Calculated properties

Mg₃N₂ (magnesium nitride) [Pbcn, No. 60] by HSE06 => computed Eg 2.60 eV [experimental value: Mg3N2 (Ia-3): band gap 2.8 eV]
HfZr₅N₅ [C2/m, No. 12] by r²SCAN => computed Eg 0.00 eV
Mg₈Ag₂In(010) surface [Imm2, No. 44], 14.2 Å film by HISS => computed Eg 0.00 eV
laihunite (Fe₃Si₂O₈) by r2SCAN+U => computed Eg 1.36 eV
BePb₄SSe₄ [R3m, No. 160] by HSE06 => computed Eg 1.20 eV
Y₂GaSi [P2₁/m, No. 11] by r²SCAN => computed Eg 0.00 eV
TaPt₉Ga₂ [P4/mmm, No. 123] by r²SCAN => computed Eg 0.00 eV
Cs₂TaF₇ [C2/c, No. 15] by r²SCAN => computed Eg 6.17 eV
In₂Ga₃As₃Sb₂(010) surface [Cm, No. 8], 6.4 Å film by HSE06 => computed Eg 0.80 eV
C₆H₁₀INO₂ [P-1, No. 2], at 8 GPa by HSE06+D3(BJ) => computed Eg 5.01 eV
BaZr5P6 [P-3m1] by r²SCAN => computed Eg 0.00 eV
BaPdP [P-6m2, No. 187] by r2SCAN+SOC => computed Eg 0.00 eV
V₃Mo₃Sb₂(10-10) surface [R32, No. 155], 4.1 Å film by HSE06 => computed Eg 0.00 eV
PbO₂ (lead dioxide) [I4₁/amd, No. 141], +3% biaxial strain in the (100) plane, other dimensions held by HSEsol (remark: doubtful) => computed Eg 0.52 eV [experimental value: unstrained PbO2 (β, P42/mnm): optical gap 1.7 eV]
C₁₆H₂₂N₂O₄S [P1, No. 1] by HSE06 => computed Eg 2.52 eV
BaVO₃ [P6₃/mmc, No. 194] by r²SCAN => computed Eg 0.00 eV
Mn₂FeNi₉ [P-3m1, No. 164] by PBEsol => computed Eg 0.00 eV
CdSe₀.₁Te₀.₉ [P6₃mc, No. 186], random substitutional alloy by HSE06 => computed Eg 1.55 eV
SrInAlF₆ [P312, No. 149], on the lattice of CaInAlF6 by HSE06 => computed Eg 4.84 eV
CaFe2O4-type calcium gallate by r²SCAN => computed Eg 4.06 eV
Tl₃PbNi₂F₉ [P-3m1, No. 164] by HSE06 => computed Eg 4.82 eV
Cs₄(O₂)₆Br [Im-3, No. 204] by HSE06 => computed Eg 1.31 eV
CeCuSn [P6₃/mmc, No. 194] by HSE06 => computed Eg 0.00 eV
CoSbO₂(PO₄) [P2₁/c, No. 14] by r2SCAN+U+rVV10 => computed Eg 2.24 eV
ZnHfN2 [I-42d], +2.4% biaxial strain in the (001) plane, other dimensions held by HSEsol => computed Eg 3.26 eV
Al₂V₂O₇(001) surface [C2/c, No. 15], 9.7 Å film by HISS => computed Eg 3.92 eV
Na₂MgGeO₄ [I-4, No. 82] by HSE06 => computed Eg 5.22 eV
Na₆O(SO₄)₂ [Fm-3m, No. 225] by HSE06 => computed Eg 4.70 eV
RhPt5 [C2/m], +1.2% uniaxial strain along [100] by HSE06 => computed Eg 0.00 eV
FePdPt₂ [R3m, No. 160] by r²SCAN => computed Eg 0.00 eV
Ti₅NbNi₄ [P4/mmm, No. 123] by r²SCAN => computed Eg 0.00 eV
W₃TiSi₈ [P4/mmm, No. 123] by HSE06 => computed Eg 0.00 eV